According to DFT (PBEsol), LaY3O8 (Cm, monoclinic) has a bulk modulus of 118 GPa.
At the r2SCAN meta-GGA level, a neutral Sc vacancy (VSc) (next to 12 Fe, 1 Sc and 3 Ti) in Sc3TiFe8 (R3m, rhombohedral) (36-atom cell) (remark: doubtful) shows a mean outward shift of the defect site's first shell of neighbours of -0.023 Å and a largest shift of a host atom of 0.117 Å.
At the r2SCAN+rVV10 level, a film of TiN(001) on Ni2Si(210) shows a work of separation of 2.03 J/m², a work of adhesion (at most twice the metal's surface energy) of 2.03 J/m² and a spacing of 1.93 Å.
According to r2SCAN+rVV10 shifted to the HSE06 gap, C5H9N2O8Tm (C2221, orthorhombic) has a refractive index at 589 nm (along a) of 1.62, a refractive index at 589 nm (along b) of 1.64 and a refractive index at 589 nm (along c) of 1.58.
According to r2SCAN meta-GGA, Nb3Ga2N (P4132) has a quadrupole coupling size (Ga) of 20.2 MHz, a highest NQR line (Ga) of 10.1 MHz, a field gradient Vzz (N) of -0.90 ×10²¹ V/m², a field gradient's asymmetry (N) of 0.00, a quadrupole coupling size (N) of 0.443 MHz and a highest NQR line (N) of 0.332 MHz.
According to r2SCAN meta-GGA, Ni2FeS3 (Pnma, orthorhombic) has a shear modulus of 43 GPa and a Young's modulus of 113 GPa.
At the HSE06 hybrid DFT level, VMoB3 (C2/m, monoclinic) (2 + 2 superlattice) shows a calculated band gap of 0.00 eV.
At the HSE06+SOC level, loellingite iron diarsenide shows a undoped conductivity over relaxation time (a, 900 K) of 0.0040 ×10¹⁸ per Ω m s and a undoped conductivity over relaxation time (b, 900 K) of 0.0046 ×10¹⁸ per Ω m s.
According to r2SCAN+rVV10, Sn2Te3(102) (Pnma, orthorhombic) (Te-terminated, with Sn beneath) has a work function of 4.79 eV.
According to r2SCAN meta-GGA, the (100) surface of MgAl2S4 (I-4) has a surface energy of 0.74 J/m².
According to r2SCAN meta-GGA, Ag2Sc2TiS6 (P-31m) has a highest phonon frequency of 389 cm-1, a highest longitudinal phonon frequency at gamma of 384 cm-1, a mean phonon frequency of 195 cm-1, a Debye temperature of the mean phonon frequency of 375 K, a widest phonon gap of 0 cm-1 and a zero point energy of 36.3 meV/atom.
According to HSE06 hybrid DFT, CaTiN2 (P4/nmm, tetragonal) has an electronic permittivity of 6.59, a refractive index of 2.57, a birefringence of 0.058, a reflectance below the gap of 0.193 and an electronic polarisability of 8.35 Å³ per formula unit.
At the r2SCAN meta-GGA level, Cs2KZrOF5 (I4mm, tetragonal) (remark: without LO-TO splitting) shows a top optical phonon of 765 cm⁻¹.
At the r2SCAN with HSE06 band edges level, YIr2 deposited on AlN(0001) (remark: this method failed its lab check) shows an electron barrier of 2.99 eV and a hole barrier of 2.62 eV.
At the Boltzmann equation in PET-MAD, on a structure that the potential relaxed and DFT didn't level, NaLi3Sn3O8 (R-3m, rhombohedral) (temperature: 300) shows a mean lattice thermal conductivity at 300 K by the Boltzmann equation in a learned potential of 2.61 W/(m K), a lattice thermal conductivity in its best direction at 300 K by the Boltzmann equation in a learned potential of 2.82 W/(m K), a lattice thermal conductivity in its worst direction at 300 K by the Boltzmann equation in a learned potential of 2.20 W/(m K), a ratio of the best direction's lattice thermal conductivity to the worst's at 300 K by the Boltzmann equation in a learned potential of 1.29, a mean lattice thermal conductivity with one isotope of each element at 300 K by the Boltzmann equation in a learned potential of 2.63 W/(m K) and a mean width of the phonons, as a share of their frequency, at 300 K by the Boltzmann equation in a learned potential of 7.33 %.
According to HSE06+SOC, electrons in In2(C2O4)(SeO3)2·4H2O (P-1, triclinic) (remark: The electrons are so heavy that they may hop rather than move in bands, which the calculation assumes) has a highest power factor over relaxation time (300 K) of 5.4 ×10¹⁰ W/(m K² s), a highest power factor over relaxation time (600 K) of 5.5 ×10¹⁰ W/(m K² s) and a highest power factor over relaxation time (900 K) of 4.5 ×10¹⁰ W/(m K² s).
At the r2SCAN meta-GGA level, NbNiRuZn (I-4m2) shows a mean Bader charge (Nb) of 1.23 e, a mean Bader charge (Ni) of -0.44 e, a mean Bader charge (Ru) of -0.89 e and a mean Bader charge (Zn) of 0.09 e.
At the r2SCAN meta-GGA level, CaBi(AsO4)2 (I-4) shows a states at the Fermi level per eV per atom of its element (Ca 3d) of 0.023, a states at the Fermi level per eV per atom of its element (Bi 6s) of 0.93, a states at the Fermi level per eV per atom of its element (Bi 6p) of 0.012, a states at the Fermi level per eV per atom of its element (As 4s) of 0.008, a states at the Fermi level per eV per atom of its element (As 4p) of 0.035 and a states at the Fermi level per eV per atom of its element (O 2p) of 0.52.
At the HSE06 hybrid DFT level, interstitial P (P_{i}) in c-indium(III) oxide shows a transition level above valence band (+2/+1) of 2.50 eV, a transition level below conduction band (+2/+1) of 0.10 eV, a transition level above valence band (+1/0) of 2.57 eV and a transition level below conduction band (+1/0) of 0.03 eV.
At the r2SCAN meta-GGA level, Y3Ru2Pt (P4/mmm, tetragonal) shows a bulk modulus of 121 GPa.
At the rev-vdW-DF2 level, Al2TeS4 (C2/m) shows a lowest optical phonon at the zone centre (negative if imaginary) of 65.49 cm⁻¹.
According to r2SCAN meta-GGA, lutetium (P63/mmc, hexagonal) has a lowest optical phonon at the zone centre (negative if imaginary) of 68.92 cm⁻¹, a resistivity from phonons at 300 K (in the basal plane) of 73.10 μΩ cm, a resistivity from phonons at 300 K (along c) of 31.24 μΩ cm, an electron-phonon coupling constant λ of 0.653 and an electrons' mean free path at 300 K of 2.290 nm. Experimentally, it has a resistivity of 76.6 μΩ cm (in the basal plane, 295 K, handbook value), a resistivity of 34.7 μΩ cm (along c, 295 K, handbook value) and an electron–phonon coupling constant of 0.31.
According to r2SCAN+U+rVV10, K2LiCrCl6 (P-3m1) has a nearest neighbours (Cr–Cl) of 2.35 Å, a nearest neighbours (Li–Cl) of 2.48 Å and a nearest neighbours (K–Cl) of 3.35 Å.
According to optPBE-vdW, dihafnium nitride (P-3m1, trigonal) has an energy of formation of -1.32 eV per atom.
At the r2SCAN with HSE06 band edges level, interstitial Ag in α-AgSbS2 (C2/c) shows a zero phonon line (hole capture at charge -1) of 1.10 eV, a relaxation energy (hole capture at charge -1) of 0.35 eV, a mean phonon energy (hole capture at charge -1) of 14 meV, a lower bound on the Huang Rhys factor (hole capture at charge -1) of 24.7, a classical barrier to nonradiative capture (hole capture at charge -1) of 0.41 eV and an emission peak if radiative (hole capture at charge -1) of 0.76 eV.
At the r2SCAN+rVV10 level, hydrogen sulphide (Pbcm, orthorhombic) shows a mean phonon frequency (H) of 1188 cm-1 and a mean phonon frequency (S) of 156 cm-1.
According to G0W0+BSE, Al3SbO7 (R3m) has a binding energy of the lowest direct exciton of 1.210 eV, an energy of the lowest bright exciton of 4.217 eV and a refractive index at 589 nm with excitons of 1.784.
According to r2SCAN meta-GGA, ZrRuSi (P-62m, hexagonal) has a nearest neighbours (Ru–Si) of 2.47 Å and a nearest neighbours (Zr–Si) of 2.73 Å.
At the r2SCAN+U level, SrCo2(AsO4)2 (P-1, triclinic) shows a bulk modulus of 73 GPa.
At the r2SCAN+rVV10 level, C8H16N4O5 (P21) shows a mean electron mass of 14.00 electron masses.
At the r2SCAN meta-GGA level, La4YGa5 (P4/mmm, tetragonal) (remark: metallic, and in good metals electrons carry most of the heat) shows a bulk over shear modulus of 2.04, a longitudinal sound speed of 3.91 km/s, a transverse sound speed of 2.13 km/s, a mean sound speed of 2.38 km/s, a Debye temperature of 239 K and a minimum lattice thermal conductivity of 0.52 W/(m K).
According to r2SCAN+rVV10, GePSe (Pnna, orthorhombic) has a mean Bader basin volume (Ge) of 16.0 Å³, a mean Bader basin volume (P) of 25.1 Å³ and a mean Bader basin volume (Se) of 32.1 Å³.